At the PBEsol level, RhPt2Zn in Cmmm (-4.5% biaxial strain in the (001) plane) shows a lowest optical phonon at the zone centre (negative if imaginary) of 76.90 cm⁻¹.

According to PBEsol+D4, wurtzite GaP in P63mc has a lowest optical phonon at the zone centre (negative if imaginary) of 72.33 cm⁻¹, a mean electronic relative permittivity of 10.28 and a long-wavelength refractive index (mean over directions) of 3.206. As measured, GaP (F-43m) has an electronic permittivity of 9.1 (optical dielectric constant) and a refractive index of 3.02.

According to r2SCAN+rVV10 shifted to the HSE06 gap, Rb2KCd2Cl7 in I4/mmm has an onset of direct absorption at 1 per μm of 4.58 eV, a calculated onset above band gap of 0.66 eV, an onset of direct absorption at 10 per μm of 6.06 eV, a direct absorption at 589 nm of 0.00 per μm and an efficiency of an ideal solar cell 0.5 μm thick by direct absorption of 0.0 %.

According to r2SCAN, Au3TaTe4 in P-43m (remark: doubtful: two programs disagree under PBEsol) has a mean linear thermal expansion coefficient at 300 K of 11.68 10⁻⁶/K.

At the r2SCAN+rVV10 with HSE06 band edges level, an Al dopant on a Sb site in Sb2S3 in P-1 (lattice site 2i, frac. coords [0.42, 0.7, 0.66]) (remark: further charges may be stable) shows an emission width at 300 K (hole capture at charge -1) of 0.47 eV.

According to r2SCAN, Ti3Au2In in P4/mmm has a lattice constant a of 2.954 Å and a lattice constant c of 12.20 Å.

At the r2SCAN level, SrBiCuS3 in P21/m shows a static dielectric constant of 30.

According to r2SCAN+U, Fe7(HPO4)4(PO4)2 in P-1 has an other spins edge below the valence band top of 0.15 eV and an other spins edge above the conduction band bottom of 0.14 eV.